Computed values

crystal, symmetry, system, expt., method, remark, result
InPSSe3, #1, -, -, r²SCAN and r²SCAN+rVV10, -, static k value 10
Ca2F2Mg5O22Si8, #12, -, -, GW (G₀W₀@r²SCAN), -, computed electronic band gap 8.8 eV
Ag2Ba2H2SeTe, #99, -, -, r²SCAN, -, lowest optical-branch frequency at the BZ center (negative for an imaginary mode) 36.71 cm-1
cubic Mg3NF3(100)/cubic Ge(100) heterojunction, -, -, -, r²SCAN+rVV10 with HSE06 band edges, -, valence-band offset (Mg3NF3 minus Ge) -3.52 eV; conduction-band offset (Mg3NF3 minus Ge) 1.29 eV
AsCaPd, #187, -, -, r²SCAN, -, shortest Pd–As bond length 2.45 Å; shortest Ca–As bond length 3.19 Å
"interface between largely disordered CuHf and amorphous HfO2, interfacial oxygen 2 nm⁻²", -, -, -, r²SCAN, a learned potential made the glass, vacuum work function of the electrode cleaved from the insulator 3.767 eV; unrelaxed W_ad 3.682 J/m²
HfInScZn, #99, "(110) surface, thickness t = 8.9 Å", -, r²SCAN, -, computed electronic band gap 0.0 eV
TiSi2(010) (Cmcm) with a body-centered cubic W(100) overlayer, -, -, -, r²SCAN+rVV10, -, d_min (film–substrate) 2.45 Å
Bi4Br3ClSe4, #8, -, -, LDA, -, E_f -0.7 eV/atom
Cl4LiRbSr, #11, -, -, r²SCAN+rVV10, -, E above hull 38 meV/atom; cohesive energy 3.87 eV/atom; ρ 2.82 g/cc
6H-BaFeO3, #194, -, -, r²SCAN, -, E_f -2.2 eV/atom
CaZn2Al2, P4/nmm, -, -, r²SCAN, -, mean imaginary part of the interband dielectric function from 800 to 2500 nm 18
Ta2Zr5, I4/mmm, -, -, PBEsol, -, lowest optical-branch frequency at the BZ center (negative for an imaginary mode) 52.37 cm-1
Mg4OSb2, #139, -, -, r²SCAN + SOC, -, E_g (r2SCAN+SOC) 0.60 eV
zinc-blende AlSb, -, -, highest zone-centre phonon 319 cm⁻¹ (infrared reststrahlen reflectivity), r²SCAN0, without LO-TO splitting, highest phonon wavenumber at q = 0 (without LO–TO splitting) 324 cm-1
CIF3, Cmce, -, -, r²SCAN+rVV10, -, electron DOS effective mass 7.5 m_0; electron effective density of states (Nc) at 300 K 5.2e+20 cm^-3; energy offset of the second conduction band from the first 0.00 eV; hole mass 2.1 m_0; m_dh* 3.4 m_0; valence-band effective DOS at 300 K 1.6e+20 cm^-3
body-centered cubic W(100) with a cubic V3Sb(100) overlayer, -, -, -, r²SCAN+rVV10, -, interfacial work of separation 5.49 J/m²; d_min (film–substrate) 2.59 Å; contact potential V_c -0.796 eV
Gd2Cu2In, P4/mbm, -, -, r²SCAN, -, worst-axis ρ_0λ 30.1 ×10⁻¹⁶ Ω m²; transport spin polarization P_t -23 %
O6ScV2Zr, #1, -, -, r²SCAN+U, -, electron occupation of the 3d subshell per scandium atom 1.2; centre of gravity of the occupied Sc 3d states with respect to the top of the valence band -5.25 eV; electron occupation of the 4d subshell per zirconium atom 1.8; centre of gravity of the occupied Zr 4d states with respect to the top of the valence band -5.80 eV; electron occupation of the 3d subshell per vanadium atom 3.3; centre of gravity of the occupied V 3d states with respect to the top of the valence band -2.09 eV
B4TbV, #55, -, -, r²SCAN, -, ε_2 at 0.5 eV excluding the intraband (Drude) term 38; ε_2 at 0.75 eV excluding the intraband (Drude) term 29; ε_2 at 1 eV excluding the intraband (Drude) term 28; ε_2 at 1.25 eV excluding the intraband (Drude) term 25; ε_2 at 1.5 eV excluding the intraband (Drude) term 20; ε_2 at 2 eV excluding the intraband (Drude) term 17
BC4HgKN4, #14, -, -, r²SCAN, -, principal component of the electric field gradient at the potassium site 2.12 ×10²¹ V/m²; EFG asymmetry (K) 0.57; unsigned quadrupole coupling constant (QCC) of K 3.10 MHz; maximum potassium nuclear quadrupole resonance (NQR) frequency 1.63 MHz
Eu2MnSi2O7, P-421m, at 300 K, -, r²SCAN+U, -, median MFP of heat-carrying phonons 18 nm; median heat-carrier speed 2.4 km s⁻¹; median lifetime of heat-carrying phonons 6.0 ps
CaFeO12P3Ti, #161, -, -, r²SCAN+U shifted to the HSE06 gap, -, n_o(589 nm) 1.81; c-axis refractive index at 589 nm 1.83
trigonal AlPO4(0001)/hexagonal MoS2(0001) heterojunction, -, -, -, r²SCAN+rVV10 with HSE06 band edges, -, valence-band offset (AlPO4 minus MoS2) -2.57 eV; conduction-band offset (AlPO4 minus MoS2) 3.82 eV